Simulation summary

As measured, B1 N1 (F-43m) has a linear thermal expansion coefficient of 1.15 10⁻⁶/K (cubic, zinc blende, X-ray measurement) and a heat capacity of 15.6 J/(mol K) (cubic). As measured, B1 N1 (phase not stated) has a standard entropy of 14.81 J/(mol K) (298.15 K). When B1 N1 (F-43m, #216) is calculated with DFT-PBE, the average linear CTE at 300 K is 1.752 ppm/K, the Grüneisen γ(300 K) is 0.856, the Cp at 300 K is 16.516 J/(mol K) and the S_298.15 is 6.734 J/(mol K).

We ran r2SCAN+rVV10, harmonic, at constant volume on Bi1 Hg1 Li6 (R-3m, #166) and found that its CV(298 K) from r2SCAN harmonic phonons is 177.6 J/(mol K).

In experiments on BaTe (Fm-3m), the standard entropy is 99.6 J/(mol K) (298 K). When rock-salt BaTe is calculated with DFT-PBEsol, the average linear CTE at 300 K is 14.80 ppm/K, the Grüneisen γ(300 K) is 1.466, the Cp at 300 K is 50.18 J/(mol K) and the S_298.15 is 100.22 J/(mol K).

When Cu1 H2 Pd2 (I4/mmm, #139) (element: Pd) is calculated with a learned potential, harmonic, at constant volume, on a structure that the potential relaxed and DFT didn't, the MLIP harmonic CV(298 K) is 100.0 J/(mol K).

We ran PBEsol, harmonic on CaOs4Sb12 skutterudite (element: Ca) and found that its ratio of upper to lower edge frequency of the lowest phonon band gap (PBEsol, 1 if no gap) is 1, its phonon zero-point energy (ZPE) with the PBEsol functional is 23.8 meV per atom, its PBEsol vibrational entropy S_vib at 298 K is 680 J/(mol K), its Ca-projected mean phonon frequency from PBEsol is 59 cm⁻¹ and its mean force constant of Ca (PBEsol) is 11 N/m.

In experiments on RbBr (Fm-3m), the linear thermal expansion coefficient is 38 10⁻⁶/K (NaCl type), the Grüneisen parameter is 1.47 (300 K), the heat capacity is 52.84 J/(mol K) (298 K) and the standard entropy is 108.35 J/(mol K) (298 K). We ran PET-OMAD-S (machine-learned potential) on rock-salt RbBr and found that its average linear CTE at 300 K is 43.26 ppm/K, its Grüneisen γ(300 K) is 1.660, its Cp at 300 K is 52.60 J/(mol K) and its S_298.15 is 108.74 J/(mol K).

When Li3 Mn1 Ni1 O5 (P2/c, #13) is calculated with harmonic phonons (r2SCAN+U, with PBEsol+U's Born charges), the mean phonon wavenumber at the r²SCAN+U level is 401 cm⁻¹, the highest lattice vibrational frequency from r2SCAN with a Hubbard U correction is 725 cm⁻¹, the zero-point energy (r2SCAN+U) is 74.6 meV per atom and the r2SCAN+U harmonic constant-volume heat capacity at 298 K is 182 J/(mol K).

In experiments on Al1 As1 (F-43m), the linear thermal expansion coefficient is 5.2 10⁻⁶/K (300 K), the Grüneisen parameter is 0.66 (high-temperature value, thermal expansion), the heat capacity is 46 J/(mol K) (single crystal) and the standard entropy is 60.25 J/(mol K) (298.15 K). We ran DFT-PBE on Al1 As1 and found that its average linear CTE at 300 K is 4.754 ppm/K, its Grüneisen γ(300 K) is 0.614, its Cp at 300 K is 44.48 J/(mol K) and its S_298.15 is 55.50 J/(mol K).

We ran a learned potential, harmonic, on a structure that the potential relaxed and DFT didn't on CsYZnSe3 (Cmcm) (element: Cs) and found that its upper-to-lower edge frequency ratio of the lowest phonon band gap (machine-learning potential, 1 if no gap) is 1, its vibrational zero-point energy calculated with a machine learning force field is 23.8 meV per atom, its harmonic lattice entropy at 298 K from ML force field phonons is 245.4 J/(mol K), its average vibrational frequency of Cs from a machine-learning potential is 58 cm⁻¹ and its single-axis rms vibrational amplitude of cesium at 298 K with a machine learning interatomic potential is 0.148 angstrom.

Experimentally, La2O2S (hexagonal, P-3m1) at ambient pressure has a linear thermal expansion coefficient of 6 10⁻⁶/K (single crystal, along c). We ran PET-OMAD-S (machine-learned potential) on hexagonal La2O2S (under an applied pressure of 16 GPa) and found that its minimum optical phonon frequency ω_min at the Γ point (imaginary modes negative) is 110.7 cm⁻¹, its average linear CTE at 300 K is 6.975 ppm/K, its Grüneisen γ(300 K) is 1.391, its Cp at 300 K is 108.95 J/(mol K) and its S_298.15 is 125.65 J/(mol K).

We ran PET-OMAD-S (machine-learned potential) on Br1 N1 Sr2 (R-3m, #166) and found that its average linear CTE at 300 K is 17.89 ppm/K, its Grüneisen γ(300 K) is 1.573, its Cp at 300 K is 96.08 J/(mol K) and its S_298.15 is 144.16 J/(mol K).

When C2 Cr1 Mo1 (P-6m2, #187) is calculated with PBEsol, quasi-harmonic to first order, at constant pressure, the constant-pressure heat capacity at 300 K calculated with PBEsol is 68.8 J/(mol K).

We ran PBEsol, harmonic on Hf2 Ir1 Re3 (P6_3/mmc, #194) and found that its ratio of upper to lower edge frequency of the lowest phonon band gap (PBEsol, 1 if no gap) is 1, its phonon zero-point energy (ZPE) with the PBEsol functional is 24.5 meV per atom, its PBEsol vibrational entropy S_vib at 298 K is 231.0 J/(mol K) and its isochoric heat capacity at T = 298 K from harmonic lattice dynamics (DFT-PBEsol) is 144.0 J/(mol K).

We ran PET-OMAD, anharmonic (SCPH), at 300 K (on a structure that the potential relaxed and DFT didn't) on Ag1 Br2 Na1 (R-3m, #166) (temperature: 300) and found that its SCPH atomic volume at 300 K using a machine learning interatomic potential is 25.18 Å³/atom and its vibrational entropy at 300 K from SCPH with a machine-learning potential is 190.4 J/(mol K).

We ran PBEsol, harmonic on O5 Sr2 Ti2 (P4/mmm, #123) and found that its ratio of upper to lower edge frequency of the lowest phonon band gap (PBEsol, 1 if no gap) is 1, its phonon zero-point energy (ZPE) with the PBEsol functional is 55.8 meV per atom and its PBEsol vibrational entropy S_vib at 298 K is 206.1 J/(mol K).

When Y3In (P63/mmc) is calculated with PET-OMat, by thermodynamic integration, the melting point predicted by a universal machine-learning interatomic potential is 1057 K, the ΔH_fus (uMLIP) is 38.4 kJ/mol and the ΔV/V on melting (uMLIP) is 4.8 %.

We ran DFT-PBEsol on CaGaGeH (P3m1) and found that its S_298.15 is 107.44 J/(mol K).

We ran PET-OMAD-S (machine-learned potential) on Y1 Zn5 (P6/mmm, #191) and found that its S_298.15 is 221.64 J/(mol K).

We ran DFT-PBEsol on Cu3Rh (Pm-3m) and found that its average linear CTE at 300 K is 11.77 ppm/K, its Grüneisen γ(300 K) is 2.062, its Cp at 300 K is 97.96 J/(mol K) and its S_298.15 is 128.48 J/(mol K).

In experiments on TiB2 (P6/mmm), the heat capacity is 43.8 J/(mol K) (hexagonal, ceramic, 300 K). When AlB2-type TiB2 (P6/mmm) is calculated with PBEsol, quasi-harmonic to first order, at constant pressure, the constant-pressure heat capacity at 300 K calculated with PBEsol is 44.1 J/(mol K).

When Ba2 Mg17 (R-3m) is measured, the melting point is 707 °C. When Ba2 Mg17 (R-3m, #166) is calculated with PET-MAD, by thermodynamic integration, the melting point predicted by a universal machine-learning interatomic potential is 1030 K, the ΔH_fus (uMLIP) is 238 kJ/mol and the ΔV/V on melting (uMLIP) is 4.6 %.

As measured, LaNiO3 (R-3c) has a band gap of 0 eV (a metal, no gap) and a Sommerfeld coefficient of 11.7 mJ/(mol K²) (on a single crystal). When rhombohedral LaNiO3 (double counting: fixed, kelvin: 600) is calculated with PBEsol+DMFT at 600 K with a fixed double counting, paramagnetic, the energy gap from paramagnetic DMFT is 0.0 eV, the DMFT mass enhancement 1/Z is 2.6, the coefficient of the T-linear electronic heat capacity per formula unit in DMFT is 9.9 mJ/(mol K²), the maximum single-axis long-lived local moment of the paramagnetic phase from DMFT is 0.5 μ_B and the maximum root-mean-square z component of the instantaneous local moment in DMFT is 1.35 μ_B.

When B2 RuAl (Pm-3m) (at 3 GPa) is calculated with PET-OMAD-S (machine-learned potential), the average linear CTE at 300 K is 7.860 ppm/K, the Grüneisen γ(300 K) is 1.818, the Cp at 300 K is 44.68 J/(mol K) and the S_298.15 is 50.04 J/(mol K).

We ran PET-OMat, quasi-harmonic to first order, at constant pressure, on a structure that the potential relaxed and DFT didn't on La1 Te1 (Fm-3m, #225) and found that its heat capacity at constant pressure at 300 K by a learned potential is 49.8 J/(mol K).